compound	unit cell volume (experimental)
K2PdP2S6 (Pnma, Z = 4)	1113 Å³, or 25.29 Å³ per atom
InSb2S4Cl (C2/m, 32 atoms per cell, 293 K, diffraction)	778.2 Å³, or 24.32 Å³ per atom
VC (fcc, Fm-3m, Z = 4)	70.44 Å³, or 8.81 Å³ per atom
C3H2O3N (P21/c, 72 atoms per cell, 293 K, diffraction)	741.1 Å³, or 10.29 Å³ per atom
Sr3Al2H12O12 (Ia-3d, 232 atoms per cell, diffraction)	2213 Å³, or 9.54 Å³ per atom
ZrAlNi2 (Fm-3m, 16 atoms per cell)	229.2 Å³, or 14.33 Å³ per atom
CaMg2As2 (Al2CaSi2 type, P-3m1, Z = 1, X-ray diffraction)	116.3 Å³, or 23.26 Å³ per atom
MgHo2Se4 (normal spinel, Fd-3m, 56 atoms per cell, powder XRD)	1541 Å³, or 27.52 Å³ per atom
CaCrSi4O10 (P4/ncc, Z = 4, diffraction)	823 Å³, or 12.86 Å³ per atom
TiCl3 (C2/m, Z = 4, diffraction)	374.2 Å³, or 23.39 Å³ per atom
Ba3Cr2O8 (hexagonal (rhombohedral) high-temperature phase, R-3m, hexagonal axes, 39 atoms per cell, 200 K, hexagonal setting, neutron powder diffraction)	607.6 Å³, or 15.58 Å³ per atom
H2C5S4 (P212121, 44 atoms per cell, 294 K, diffraction)	702.2 Å³, or 15.96 Å³ per atom
C2H5O3N5 (Cc, 60 atoms per cell, 293 K, diffraction)	600 Å³, or 10.00 Å³ per atom
Ga2P3H3O9 (P63/m, 34 atoms per cell, diffraction)	392.7 Å³, or 11.55 Å³ per atom
Lu2Mn2O7 (Fd-3m, 88 atoms per cell)	945.2 Å³, or 10.74 Å³ per atom
Cu2Se (fcc, Fm-3m, 12 atoms per cell, 443 K)	200.2 Å³, or 16.68 Å³ per atom